Compound  Symmetry  System  Functional  Result  observed
monoclinic RhTeCl  C2/m, #12  -  r2SCAN+rVV10  isochoric heat capacity (50 K) 20.1 J/(mol K); isochoric heat capacity (100 K) 46.8 J/(mol K); isochoric heat capacity (200 K) 65.7 J/(mol K); isochoric heat capacity (298 K) 70.5 J/(mol K); isochoric heat capacity (600 K) 73.8 J/(mol K); isochoric heat capacity (1000 K) 74.4 J/(mol K)  -
orthorhombic zirconium cobalt sulfide (Zr₆CoS₂)  Pnnm, #58  -  r²SCAN  energy above hull 0.0 meV/atom; cohesive energy 5.88 eV/atom; states at Fermi level 0.80 per eV per atom; unenhanced Sommerfeld coefficient 17.01 mJ/(mol K²); density 6.52 g/cm³  -
tetragonal uranium platinum silicide (UPt₂Si₂)  P4/nmm, #129  -  r²SCAN  energy above hull 0.0 meV/atom; cohesive energy 6.21 eV/atom; states at Fermi level 0.48 per eV per atom; unenhanced Sommerfeld coefficient 5.60 mJ/(mol K²); density 12.97 g/cm³; formation energy with spin-orbit coupling -0.961 eV/atom  Sommerfeld coefficient = 35 mJ/(mol K²) (CaBe2Ge2 type, low-temperature C/T, lowest T or extrapolated to 0 K)
A15 Cr₃Pt  -  under an applied pressure of 10 GPa  PBEsol+DMFT  electronic heat capacity coefficient γ 21.448 mJ/(mol K²)  -
solid FeAl₆  -  -  r²SCAN  volume change on forming from the elements -4.32 %; heat of formation -86.8 kJ/mol; energy above competing phases -8.4 kJ/mol; Young's modulus 169 GPa; bulk modulus 118 GPa; shear modulus 67 GPa  -
cubic intermetallic NiPdCuAl  F-43m, #216  -  r²SCAN  energy above hull 63 meV/atom; cohesive energy 4.51 eV/atom; states at Fermi level 0.50 per eV per atom; unenhanced Sommerfeld coefficient 4.72 mJ/(mol K²); density 8.49 g/cm³  -
ilmenite-type MgGeO₃  R-3, #148  -  GGA-PBEsol  mean linear thermal expansion coefficient at 300 K 7.494 10⁻⁶/K; thermal expansion coefficient across the c axis at 300 K 6.677 10⁻⁶/K; thermal expansion coefficient along the c axis at 300 K 9.129 10⁻⁶/K; mean Grüneisen parameter at 300 K 1.300; heat capacity at constant pressure at 300 K 90.30 J/(mol K); entropy at 298.15 K 71.20 J/(mol K)  linear thermal expansion coefficient = 7.77 10⁻⁶/K (333 K, X-ray powder diffraction), linear thermal expansion coefficient = 6.84 10⁻⁶/K (in the basal plane, 315 K, X-ray powder diffraction); MgGeO3 (phase not stated): standard entropy = 70.5 J/(mol K) (298 K)
Ca4Pd3Zn  I4/mcm  -  r²SCAN  energy above hull 75 meV/atom; cohesive energy 3.33 eV/atom; states at Fermi level 0.43 per eV per atom; unenhanced Sommerfeld coefficient 8.08 mJ/(mol K²); density 5.06 g/cm³  -
tetragonal intermetallic YMg₂Pt₃  P4/mmm, #123  -  r²SCAN  energy above hull 69 meV/atom; cohesive energy 5.09 eV/atom; states at Fermi level 0.28 per eV per atom; unenhanced Sommerfeld coefficient 3.90 mJ/(mol K²); density 11.39 g/cm³; formation energy with spin-orbit coupling -0.950 eV/atom  -
CuO2F  C2221  -1% biaxial strain in the (001) plane  PBEsol+DMFT  electronic heat capacity coefficient γ 2.320 mJ/(mol K²)  -
CrCoP  Pnma  -  PBEsol+DMFT  electronic heat capacity coefficient γ 18.297 mJ/(mol K²)  -
tetragonal lanthanum iron sulfide (La₂FeS₄)  I-4m2, #119  -  PET-OMat, harmonic, on a structure that the potential relaxed and DFT didn't  ratio of the lowest phonon gap's upper edge to its lower (1 if there is no gap) by a learned potential 1; zero-point energy by a learned potential 32.5 meV per atom; vibrational entropy at 298 K by a learned potential 230.3 J/(mol K)  -
cubic Sc₄IrRh₃Pt₄Zn₄  P-43m, #215  -  PBEsol+DMFT  electronic heat capacity coefficient γ 14.93 mJ/(mol K²)  -
rhombohedral SbSiTe₃  R-3, #148  -  r2SCAN+rVV10  isochoric heat capacity (50 K) 62.0 J/(mol K); isochoric heat capacity (100 K) 92.0 J/(mol K); isochoric heat capacity (200 K) 111.5 J/(mol K); isochoric heat capacity (298 K) 118.0 J/(mol K); isochoric heat capacity (600 K) 123.0 J/(mol K); isochoric heat capacity (1000 K) 124.0 J/(mol K)  -
cubic intermetallic Mo₃Pb  Pm-3n, #223  -  PBEsol+DMFT  electronic heat capacity coefficient γ 7.160 mJ/(mol K²)  -
monoclinic tungsten molybdenum carbide (WMoC)  P2₁/c, #14  -  r²SCAN  energy above hull 44 meV/atom; cohesive energy 7.15 eV/atom; states at Fermi level 0.50 per eV per atom; unenhanced Sommerfeld coefficient 3.51 mJ/(mol K²); density 13 g/cm³; formation energy with spin-orbit coupling -0.068 eV/atom  -
tetragonal intermetallic Sc₂CoPb  P4/mmm, #123  -  PBEsol+DMFT  electronic heat capacity coefficient γ 9.160 mJ/(mol K²)  -
trigonal strontium lanthanum nickel phosphide (SrLaNi₂P₂)  P-3m1, #164  -  r²SCAN  energy above hull 16 meV/atom; cohesive energy 4.76 eV/atom; states at Fermi level 0.33 per eV per atom; unenhanced Sommerfeld coefficient 4.68 mJ/(mol K²); density 5.76 g/cm³  -
chalcopyrite MgSiAs₂  -  -  r²SCAN  isochoric heat capacity (50 K) 22.4 J/(mol K); isochoric heat capacity (100 K) 48.8 J/(mol K); isochoric heat capacity (200 K) 78.0 J/(mol K); isochoric heat capacity (298 K) 88.4 J/(mol K); isochoric heat capacity (600 K) 96.8 J/(mol K); isochoric heat capacity (1000 K) 98.8 J/(mol K)  -
tetragonal intermetallic Sr₂Au₂Bi  P4/mbm, #127  -  r2SCAN+rVV10  energy above hull 77 meV/atom; cohesive energy 3.61 eV/atom; states at Fermi level 0.42 per eV per atom; unenhanced Sommerfeld coefficient 5.00 mJ/(mol K²); density 9.23 g/cm³; formation energy with spin-orbit coupling -0.800 eV/atom  -
orthorhombic intermetallic ErCoAg  Imma, #74  at the lattice parameters of ErCoZn  PBEsol+DMFT  electronic heat capacity coefficient γ 7.791 mJ/(mol K²)  -
tetragonal tantalum molybdenum silicide (Ta₂MoSi₂)  P4/mbm, #127  -  PBEsol+DMFT  electronic heat capacity coefficient γ 7.535 mJ/(mol K²)  -
cubic niobium tungsten oxide (Nb₃WO₈)  Pm-3m, #221  uniaxial [111] strain of +2.4%, laterally clamped  PBEsol+DMFT  electronic heat capacity coefficient γ 119.47 mJ/(mol K²)  -
tetragonal ZrSiTe  P4/nmm, #129  -  r2SCAN+rVV10  specific heat at 300 K 0.285 J/(g K); electrons part of heat capacity 0.3 J/(mol K)  -